First-principles data

Crystal	Space group	System	observed	Functional	Result
orthorhombic Mg3WN4	Pmn2_1, #31	at 300 K	-	r2SCAN	cubic forces at classical thermal displacements percent of harmonic 15; four phonon percent of heat carrying phonons scattering 2; tunnelling percent of conductivity 1
rhombohedral CoCr2GeO6	R3, #146	-	-	r2SCAN+U	hole mass (in the ab plane) 11 m_e; hole mass (along c) 10 m_e
CuV2O6	C2/c	-	CuV2O6 (triclinic, P-1): ordered moment 0.7 μB (for Cu, 0 K, powder neutron diffraction with NMR extrapolation)	r2SCAN+U	largest spin moment within a sphere 0.73 μB
rhombohedral ZnMnSe2	R3m, #160	-	-	r2SCAN	largest spin moment within a sphere 4.23 μB
monoclinic KTe6	C2/c, #15	-	-	r2SCAN+rVV10	states at Fermi level with spin-orbit coupling 0.14 per eV per atom
orthorhombic SrAl2O4 (strontium monoaluminate)	Pnma, #62	at 5 GPa	SrAl2O4 (P21) at ambient pressure: optical gap 6.5 eV (onset of fundamental absorption in VUV spectra)	HSE06	calculated smallest direct gap 6.302 eV
rhombohedral Ni3TiSb2(PO4)6	R3, #146	-	-	r2SCAN+U shifted to the HSE06 gap	calculated onset above band gap 0.21 eV; onset of direct absorption at 10 per μm 3.96 eV; direct absorption at 589 nm 0.00 per μm; efficiency of an ideal solar cell 0.5 μm thick by direct absorption 7.3 %
R-3m Sb2Te3(0001) on Fm-3m Na2Te(111)	-	-	-	r2SCAN+rVV10	work of separation 0.25 J/m²; shortest distance across 3.22 Å; interface dipole 0.54 eV
hexagonal Ta2VWSe6	P6_322, #182	-	-	r2SCAN	calculated band gap 0.62 eV
tetragonal B2NP	I-42d, #122	+1% uniaxial strain along [100]	-	r2SCAN	volume 8.7 Å³/atom
orthorhombic AlGaS2Se	Cmc2_1, #36	+1.6% biaxial strain in the (010) plane, other dimensions held	-	GLLB-SC	hole mass (harmonic mean over directions) 1.035 m_e
trigonal Zn3MoO6	P3, #143	-	-	r2SCAN	net magnetic moment 0.00 μB/atom
tetragonal CuAmOTe	P4/nmm, #129	-	-	r2SCAN	sizes of spin moments (with spin-orbit coupling, Am) 5.35 μB; net spin moment (with spin-orbit coupling) 5.93 μB per formula unit
K2NiF4-type dipotassium tetrafluorozincate	-	CB electrons	-	HSE06 with spin–orbit coupling	Seebeck coefficient at 600 K (doping 1e+18 per cm³) -499 μV/K; Seebeck coefficient at 600 K (doping 1e+19 per cm³) -303 μV/K; Seebeck coefficient at 600 K (doping 1e+20 per cm³) -128 μV/K
cubic ZrSiO4 (zirconium orthosilicate)	Ia-3d, #230	-	ZrSiO4 (zircon, I41/amd): shear modulus 98.5 GPa (293 K, resonant ultrasound spectroscopy), Young's modulus 165 GPa (ceramic, 298 K)	PBEsol	shear modulus 76 GPa; Young's modulus 199 GPa
Ca2RuB10	Pbam	-	-	r2SCAN	net magnetic moment 0.00 μB/atom